monoclinic zinc molybdate in C2/m
functional: r2SCAN shifted to the HSE06 gap
n$_{b}$(589 nm): 2.08
n (λ = 589 nm, E at 14° to a): 2.09
refractive index at 31° from [001] at a wavelength of 589 nm: 2.10

CuIn5S8 in F-43m
functional: HSE06
calculated minimum direct energy gap: 1.16 eV
lab value: CuIn5S8 (alloy, Fd-3m): smallest direct gap 1.62 eV (300 K, photoresponse edge of a surface barrier)

triclinic NbSeO$_{4}$ in P$\bar{1}$
functional: r2SCAN+rVV10
formation energy per atom: -1.94 eV per atom

In2TeSe in P-6m2, holes
functional: r2SCAN with spin–orbit coupling
remark: The undoped crystal's own electrons and holes change the coefficient by 10 μV/K or more up to 10¹⁸ per cm³ at 600 K and up to 10¹⁹ at 900 K, and the second set's often at heavier doping and lower temperature too. Those values, of which some even have their sign reversed, hang on the gap, and on giving electrons and holes the same relaxation time. r2SCAN usually makes a gap too narrow. HSE06 gives these bands a gap of 0.59 eV
thermopower at 300 K for a doping level of 1e+18 cm⁻³: 365 μV/K
thermopower at 300 K for a doping level of 1e+19 cm⁻³: 183 μV/K
thermopower at 300 K for a doping level of 1e+20 cm⁻³: 58 μV/K

tetragonal ordered AlP$_{0.25}$As$_{0.5}$Sb$_{0.25}$ in I$\bar{4}$2m, (100) facet, 8.6 Å film
functional: HSE06
calculated bandgap energy: 0.54 eV

monoclinic mercurous nitrite in P2$_{1}$/c
functional: r2SCAN+rVV10
formation energy per atom: -0.23 eV per atom

tetragonal U$_{3}$Si$_{2}$C$_{2}$ in I4/mmm
functional: r2SCAN
real relative permittivity (n² − k²) at 633 nm: 3.5
imaginary part of the relative permittivity at 633 nm: 23

cubic Mg$_{2}$Pd$_{6}$B in Fm$\bar{3}$m
functional: r2SCAN
bulk modulus B: 152 GPa